Computed values

| crystal | space group | case | method | remark | volume [Å³ per atom] | lab value |
|---|---|---|---|---|---|---|
| elemental bromine | Immm, #71 | - | LDA | - | 26.5 | Br (Cmce): volume = 33.99 Å³/atom (250 K, diffraction) |
| dipotassium peroxide | P63/mmc, #194 | - | MACE-MPA-0 (machine-learned potential) | - | 19.1 | KO (Cmce): volume = 19.10 Å³/atom (diffraction) |
| Zr3Co | Pnma, #62 | - | r²SCAN | - | 20.1 | Zr3Co (Cmcm): volume = 19.83 Å³/atom (diffraction) |
| lithium metavanadate | C2/c, #15 | - | r2SCAN+U | - | 12.9 | - |
| NaSr3TaS6 | R-3c, #167 | - | r²SCAN | - | 23.9 | - |
| ErNi2ScO5 | Cmc21 | - | r2SCAN+U | - | 10.6 | - |
| Hf3ZrZn2N2 | Cm, #8 | - | PBEsol | - | 15.3 | - |
| Ti2NbC3 | Pnma, #62 | - | PBEsol | - | 10.3 | - |
| TaRu2P2 | P-3m1, #164 | - | SevenNet-l3i5 (machine-learned potential) | - | 15.3 | - |
| tetragonal CaTiO3 | I4/mcm | +1.5% uniaxial strain along [110] | MACE-MPA-0 (machine-learned potential) | - | 11.6 | unstrained CaTiO3 (I4/mcm): volume = 11.76 Å³/atom (298 K, diffraction) |
| Cu2B2S3Se | Pc, #7 | +3% uniaxial strain parallel to [100] | PBEsol | - | 14.7 | - |
| Ba2Pt | R-3m, #166 | - | r²SCAN | - | 46.0 | - |
| Cd2SnSiP4 | I-4 | - | r2SCANh | - | 23.2 | - |
| Ti3NbSi2 | Cmmm, #65 | - | PBEsol | - | 15.1 | - |
| PbMgAsO4F | C2/c, #15 | - | SevenNet-0 (machine-learned potential) | - | 14.0 | - |
| Ba2RhCu | Amm2, #38 | - | r²SCAN | - | 30.1 | - |
| Pb5STe2Se2 | Imm2, #44 | +1.5% uniaxial strain parallel to [010] | PBEsol | - | 30.3 | - |
| ScRuP | Pnma | - | r²SCAN | - | 15.0 | - |
| InGaAl8Bi2Sb8 | P3m1, #156 | - | r2SCANh | - | 30.3 | - |
| CoMnSc2O6 | P21/c, #14 | - | r2SCAN+U | - | 10.0 | - |
| BiCoMn2O6 | Pbcm, #57 | - | r2SCAN+U+rVV10 | - | 10.7 | - |
| CaNi5N4 | P4/mmm, #123 | - | r²SCAN | - | 11.7 | - |
| V5MoAl2 | P-4m2, #115 | - | r²SCAN | - | 13.9 | - |
| NaCP | Cm | at 0.5 GPa | LDA | - | 19.1 | - |
| La2ScGe2 | Immm | - | r²SCAN | - | 26.6 | - |
| In4GaBi2 | Cmmm, #65 | - | r2SCAN+rVV10 | - | 27.6 | - |
| ω-hafnium metal | - | - | r²SCAN | - | 22.1 | Hf (P63/mmc): volume = 22.35 Å³/atom (diffraction) |
| beta-K2SO4-type thallous selenate | - | - | B3LYP | it relaxed far from the starting structure | 21.4 | volume = 18.84 Å³/atom (291 K, diffraction) |
| MnGaGe | P4/nmm, #129 | - | SevenNet-l3i5 (machine-learned potential) | - | 15.3 | - |
| La2Mg3Ge3 | C2/m, #12 | - | r²SCAN | - | 25.1 | - |
| C49-titanium disilicide | - | - | PBEsol | - | 13.9 | TiSi2 (Fddd): volume = 14.14 Å³/atom (diffraction) |
| BaPd2Cu3 | P6/mmm, #191 | - | r²SCAN | - | 17.6 | - |